Calculated properties

| Crystal | Space group | Case | lab value | Functional | Remark | Result |
|---|---|---|---|---|---|---|
| CaZnSiGeN4 | I-4 | +2% biaxial strain in the (001) plane | - | r²SCAN | - | E_strain 3.700 meV per atom; mean in-plane normal stress in the tension-positive convention 2.483 GPa |
| In2SiS3 | P-1 | - | - | r2SCAN+rVV10 | - | F_vib(50 K) 35 meV per atom; F_vib(100 K) 29 meV per atom; F_vib(200 K) 4 meV per atom; F_vib(298 K) -30 meV per atom; F_vib(600 K) -176 meV per atom; F_vib(1000 K) -427 meV per atom |
| chromium aluminum carbide MAX phase | P63/mmc | - | longitudinal speed of sound 7.215 km/s (polycrystal, ultrasonic speeds of sound), transverse speed of sound 4.45 km/s (polycrystal, ultrasonic speeds of sound), Debye temperature 644 K (211 MAX phase, from elastic constants) | r²SCAN | metallic, and in good metals electrons carry most of the heat | bulk-to-shear modulus ratio 1.24; longitudinal wave velocity 8.10 km/s; transverse elastic wave velocity vt 5.04 km/s; mean sound velocity vm 5.56 km/s; θD 738 K; lower limit of lattice thermal conductivity 2.0 W m⁻¹ K⁻¹ |
| B21O24N5 | P312 | - | - | HSE06 | - | formation enthalpy -2.21 eV per atom |
| CdSb (cadmium antimonide) | Pbca | - | a = 6.47 Å (300 K, on the paper's own axes) | SCAN | - | cell parameter a 6.497 Å; b 8.227 Å; lattice parameter c 8.583 Å |
| KEu(SO4)2·H2O | P21/c | - | - | r²SCAN | - | effective valence band density of states (300 K) 4.6e+20 cm^-3; ΔE to next VB (same spin) 0.00 eV; energy separation between the spin-up and spin-down valence-band maxima 0.14 eV |
| ZnBeS2 | Pna21 | - | - | r²SCAN | - | DOS effective mass md* of the conduction band 1.6 m0; effective density of states in the conduction band at 300 K 5.3e+19 cm^-3; energy separation to the next conduction band 0.00 eV; mh* 1.1 m0; hole density-of-states effective mass 1.6 m0; effective valence band density of states (300 K) 4.9e+19 cm^-3 |
| PbCePuO2 | I4mm | - | - | r²SCAN | - | formation enthalpy -2.60 eV per atom |
| HfCoB4 | Cmmm | - | - | r²SCAN | - | shear modulus G 179 GPa; Young's modulus E 436 GPa; ν 0.22; ρ_calc 9.06 g/cc; bulk modulus (K) 251 GPa; AU 0.32 |
| NiAu3As8 | R-3 | - | - | r²SCAN | - | formation enthalpy -0.06 eV per atom |
| W3MoTe6Se2 | P-6m2 | at T = 600 K | - | r2SCAN+rVV10 | - | phonon thermal conductivity in the a direction inside one 100 nm grain 9.1 W m⁻¹ K⁻¹; lattice thermal conductivity along the b axis within a single 100 nm grain 9.1 W m⁻¹ K⁻¹; c-axis κph within one 100 nm crystallite 0.24 W m⁻¹ K⁻¹ |
| Al2SiTe | I-42d | strained +0.75% in shear between [001] and [100] | - | PET-OMat-S (machine-learned potential) | - | lowest zone-centre optic mode frequency (negative when imaginary) 72.47 cm⁻¹ |
| Li4NiCuGa2 | P-4m2 | - | - | r²SCAN | - | worst-axis resistivity scaling figure of merit ρ0 × λ 10.3 ×10⁻¹⁶ Ω m² |
| Sr2InSn | P21/m | - | - | r²SCAN | metallic, and in good metals electrons carry most of the heat | bulk-to-shear modulus ratio 1.41; longitudinal wave velocity 3.67 km/s; transverse elastic wave velocity vt 2.22 km/s; mean sound velocity vm 2.45 km/s; θD 222 K; lower limit of lattice thermal conductivity 0.42 W m⁻¹ K⁻¹ |
| P63mc MoN(10-10) on P213 ZrOS(100) | - | - | - | r2SCAN+rVV10 | this method failed a lab check: work of separation | work of separation 3.03 J/m2 |
| CdZnS2 | P-4m2 | H interstitial defect, Δμ at the growth limit of lowest defect ΔHf | - | r2SCAN with HSE06 band edges | - | formation energy with the Fermi level at midgap 1.50 eV |
| L12 CrPt3 | - | (001) biaxial strain, ε = +0.75% | unstrained CrPt3 (Pm-3m): ordered moment 2.88 μB (for Cr, polarized neutron diffraction) | LAK | - | electronic DOS in a window of about ±0.2 eV centered on the Fermi energy 1.329 states/eV per atom; mean carrier speed at the Fermi energy 2.942 10⁵ m/s; degree of spin polarisation around EF 48.88 %; maximum spin magnetic moment on a single atom 3.276 μ_B; E_strain 1.075 meV per atom; mean in-plane normal stress in the tension-positive convention 1.641 GPa |
| W2OsB2 | Pnnm | - | - | r²SCAN | - | intraband plasma frequency 3.64 eV; vF,rms 3.38 ×10⁵ m/s; ρ0λ product 14.3 ×10⁻¹⁶ Ω m²; ħω_p,min 3.08 eV; Drude plasma energy (maximum over directions) 4.18 eV; resistivity scaling figure of merit ρλ for the best axis 10.6 ×10⁻¹⁶ Ω m² |
| Ti3NbC4 | Pm-3m | - | - | r²SCAN | - | incompressibility 278 GPa |
| GaTe | R3m | electrons | - | HSE06 with spin–orbit coupling | - | max. power factor/τ (Seebeck magnitude ≥ 100 μV/K, T = 600 K) 22 ×10¹⁰ W/(m K² s); max. power factor/τ (Seebeck magnitude ≥ 100 μV/K, T = 900 K) 48 ×10¹⁰ W/(m K² s) |
| NdBr3 | Cmcm | at 600 K | - | r2SCAN+rVV10 | - | phonon thermal conductivity along the a axis 1.5 W m⁻¹ K⁻¹; lattice thermal conductivity along the b axis 0.36 W m⁻¹ K⁻¹; c-axis lattice thermal conductivity 1.2 W m⁻¹ K⁻¹ |
| NdMo2Fe10 | Immm | - | - | r²SCAN | - | formation enthalpy 0.10 eV per atom |
| Co2NiPd6 | C2/m | - | - | r²SCAN | - | magnetization M 0.79 μB per atom |
| Sr(OH)2 (strontium hydroxide) | Pnma | substitutional La impurity at the Sr site | - | r2SCAN with HSE06 band edges | further charges may be stable | number of unpaired electrons (q = +1) 0.00; number of unpaired electrons (q = 0) 1 |
| FePd7Cu4 | P-3m1 | - | - | r2SCAN with spin–orbit coupling | - | MAE density -0.36 MJ/m³; anisotropy energy E_ani -0.37 meV per magnetic atom |
| Ti8ON4 | P-4m2 | - | - | r²SCAN | - | shear modulus G 87.9 GPa; Young's modulus E 232 GPa; ν 0.32; ρ_calc 5.05 g/cc; bulk modulus (K) 212 GPa; AU 0.54 |
| Ba2AuZnN | P21/m | - | - | r2SCAN+rVV10 | - | bare intraband plasma frequency ħω_p 2.73 eV; smallest principal Drude plasma energy ħω_p 1.85 eV; lowest plasmon frequency 1.84 eV; photon-energy span of the clear window above the plasmon 0.00 eV; solar absorptance of an opaque sample 59 %; visible transmittance T_vis at a film thickness of 10 nm 51 % |
| W2C (ditungsten carbide) | P-31m | - | - | r²SCAN | - | incompressibility 354 GPa |
| (100) perovskite YTiO3 surface | Pnma | terminated by 2 O over Y, from the bulk band edges | - | HSE06 | - | surface electron affinity χ 1.62 eV |
| NiAuZn3 | P21/m | - | - | r²SCAN | - | worst-axis resistivity scaling figure of merit ρ0 × λ 16.0 ×10⁻¹⁶ Ω m² |
| P4/nmm Ba2OTe(001) with a F-43m BeTe(100) overlayer | - | - | - | r2SCAN+rVV10 with HSE06 band edges | - | ΔEv (BeTe relative to Ba2OTe) 1.33 eV; ΔEc (BeTe relative to Ba2OTe) 1.29 eV |
| DyCu3Ga2 | P6/mmm | - | - | r²SCAN | - | R at λ = 450 nm 39 %; R at λ = 550 nm 52 %; R at λ = 633 nm 57 %; R at λ = 650 nm 58 % |